formula & method & volume of the unit cell [Å³] \\
\hline
C8H12FeKN8 (C2/c, Z = 4, 193 K, diffraction) & experiment & 1406 \\
CaAl2SiO4(OH)4 (chantalite, I41/a, Z = 4) & experiment & 570.8 \\
Tl2Ba2Ca2Cu3O10 (I4/mmm, 38 atoms per cell, neutron powder diffraction) & experiment & 528.2 \\
ErTa7O19 (P-6c2, 54 atoms per cell, 293 K, powder XRD) & experiment & 661.4 \\
C10H8Br2HgN2 (Cmmm, Z = 2, 296 K, diffraction) & experiment & 579.2 \\
NdMg3 (Fm-3m, Z = 4, diffraction) & experiment & 403.7 \\
Eu3Ga4Ge6 (C2/m, 52 atoms per cell, diffraction) & experiment & 1146 \\
SrIn2As2 (hexagonal, P63/mmc, Z = 2) & experiment & 277.9 \\
C6H9O2N3 (P212121, Z = 4, 5 K, diffraction) & experiment & 698 \\
C4H4BF2 (P21/c, Z = 4, 150 K, diffraction) & experiment & 441.5 \\
LuPO4 (zircon, I41/amd, Z = 4) & experiment & 274.7 \\
BaPb (Cmcm, 8 atoms per cell) & experiment & 318.6 \\
KCaAl2F9 (C2221, 156 atoms per cell, diffraction) & experiment & 2002 \\
Cu2MnSn (L21 (Cu2AlMn type), Fm-3m, Z = 4, high-temperature form) & experiment & 233.9 \\
Ba2YRuO6 (Fm-3m, 40 atoms per cell, 295 K, powder X-ray diffraction) & experiment & 579.6 \\
KCoH3C3O6 (P6322, 28 atoms per cell, 293 K, diffraction) & experiment & 358.9 \\